Computed values

alpha-SrCN2 (space group Pnma) | DFT-r2SCAN | vibrational free energy at 50 K: 96 meV/atom | vibrational free energy at 100 K: 94 meV/atom | vibrational free energy at 200 K: 82 meV/atom | vibrational free energy at 298 K: 63 meV/atom | vibrational free energy at 600 K: -27 meV/atom | vibrational free energy at 1000 K: -197 meV/atom
Bi₂WO₆ (space group C2/m) | DFT-r2SCAN | energy above the hull (EAH): 22 meV/atom | atomization energy per atom: 5.11 eV atom⁻¹ | D_calc: 9.31 g/cm3 | spin-orbit-corrected formation energy per atom: -1.704 eV atom⁻¹; vs experimental value: Bi2WO6 (Pca21): density 9.5 g/cm³, formation enthalpy -1441 kJ/mol (oxide-melt solution calorimetry)
C₁₀H₈CoN₈O₂ (space group P1̄) | r2SCAN+rVV10 | minimum carbon–hydrogen bond distance d_min: 1.08 angstrom | minimum carbon–nitrogen bond distance d_min: 1.16 angstrom | minimum oxygen–nitrogen bond distance d_min: 1.30 angstrom | minimum cobalt–nitrogen bond distance d_min: 2.01 angstrom
Fe14CoAl (space group Cmmm) | r2SCAN + spin-orbit coupling | magnetization due to electron spin: 2.37 T
RbZn₂SbH₂ (space group Cmcm) | r2SCAN shifted to the HSE06 gap | long-wavelength refractive index: 2.34 | ε∞: 5.47 | n at 589 nm: 2.53 | static electronic birefringence: 0.209 | refractive-index anisotropy at 589 nm: 0.295 | direct absorption edge (α = 1 μm⁻¹): 3.05 eV
Cu₇Zn₂Ga₂ (space group Imm2), (010) facet, 10.8-Å-thick slab | MS-B86bl | DOS within ~0.2 eV of EF: 0.293 states/eV per atom
RhSF (space group P2₁/c) | DFT-r2SCAN | number of 4d electrons per rhodium atom in filled states: 7.7 | mean energy of the filled rhodium 4d states measured from the valence band edge: -2.63 eV | number of 3p electrons per sulfur atom in filled states: 4.1 | mean energy of the filled sulfur 3p states measured from the valence band edge: -4.07 eV | number of 2p electrons per fluorine atom in filled states: 5.6 | mean energy of the filled fluorine 2p states measured from the valence band edge: -5.27 eV
NdMoO₄Br (space group P1̄), F at the O position, 2i site at (0.19, 0.43, 0.7), under the growth conditions most favorable for the defect | r2SCAN with HSE06 band edges (remark: further charges may be stable) | charge-state +1 formation energy (EF at the VB maximum): -0.52 eV | charge-state 0 formation energy (EF at the VB maximum): 1.56 eV
Zr3Pd4Bi2Sb2 (space group I-42m), at 600 K | DFT-r2SCAN | cubic anharmonic force as a percentage of the harmonic force at classical thermal displacements: 23 | percent 4-phonon contribution to τ⁻¹ of heat-carrying phonons: 6 | percentage of lattice thermal conductivity from wave-like tunnelling: 4
Ti6IrNbO16 (space group C2) | r2SCAN+U | net magnetic moment μ: 0.00 μB per atom
W₂CoPt (space group I4/mmm) | DFT-r2SCAN | T_MFA: 251 K | asymptotic Curie temperature: -160 K | magnon energy bandwidth: 293 meV
Pt₃IrTe₈ (space group C2/m) | r2SCAN+rVV10 | ρλ along the worst axis: 51.3 ×10⁻¹⁶ Ω m²